DFT results

| compound | space group | case | functional | remark | result | experiment |
|---|---|---|---|---|---|---|
| cubic BaMoO₃ (111) deposited on orthorhombic Li₂PdO₂ (011) | - | - | r2SCAN+rVV10 | - | minimum atom–atom distance between film and substrate 1.85 Å; dipole-induced potential shift at the interface 1.06 eV | - |
| neodymium titanium niobium oxide NdTiNbO₆ | Pna2₁, no. 33 | - | r2SCANh | without LO-TO splitting | highest phonon wavenumber at q = 0 (without LO–TO splitting) 874 cm^-1 | - |
| potassium manganese rhodium sulfide K₃MnRh₃S₈ | R3̄m, no. 166 | - | r²SCAN | - | magnetic moment 0.0 μB per atom | - |
| wurtzite GaSb | - | interstitial Ga | DD-RSH-CAM | further charges may be stable | ε(0/+1) − Ev 0.76 eV; Ec − ε(0/+1) 0.00 eV | - |
| Sr-Mg-Pt-Ga compound SrMgPt₂Ga | I4̄m2, no. 119 | - | r²SCAN | - | worst-axis resistivity scaling figure of merit ρ0 × λ 15.1 ×10⁻¹⁶ Ω m² | - |
| CuS₂O₇ | P1̄, no. 2 | under 3 GPa pressure | r²SCAN | - | a-axis lattice constant 4.906 Å; lattice parameter b 6.606 Å; lattice constant c 8.006 Å; D_calc 3.154 g/cm3; average nearest-neighbor distance 1.505 Å; distance from oxygen to the closest atom in its first coordination shell 1.421 Å | - |
| Bi₂Ge₃O₉ | P6₃/m, no. 176 | - | r²SCAN | - | mean atomic volume 15 Å^3/atom | volume = 14.86 Å³/atom (diffraction) |
| A-type La₂O₃ | - | Hf at the La position next to N at the O position | r²SCAN | - | ε(0/+3) − Ev 1.32 eV | - |
| LaHfO₂N | I2₁2₁2₁, no. 24 | - | r²SCAN | - | elastic constant C11 388 GPa; elastic constant C12 119 GPa; elastic constant C13 125 GPa; elastic constant C22 319 GPa; elastic constant C23 88.8 GPa; elastic constant C33 316 GPa | - |
| Ba₆Sb₃O₂ | I4/mmm, no. 139 | - | r2SCAN+rVV10 | metallic, and in good metals electrons carry most of the heat | bulk modulus divided by modulus of rigidity 2.38; longitudinal sound velocity 3.31 km/s; transverse wave speed cT 1.72 km/s; average acoustic velocity 1.92 km/s; Debye temperature 174 K; minimum phonon thermal conductivity 0.35 W/(m K) | - |
| YRuCu | Cmcm | - | r²SCAN | - | plasma energy 4.35 eV; Fermi-surface rms average of vF 4.54 ×10⁵ m/s; interconnect figure of merit ρλ 12.6 ×10⁻¹⁶ Ω m²; smallest principal plasma frequency 3.70 eV; maximum plasma frequency 5.29 eV; best-axis ρλ 9.03 ×10⁻¹⁶ Ω m² | - |
| Sm2GeO5 | P21/c | - | HSE | 4f levels left out | computed electronic band gap 5.7 eV | - |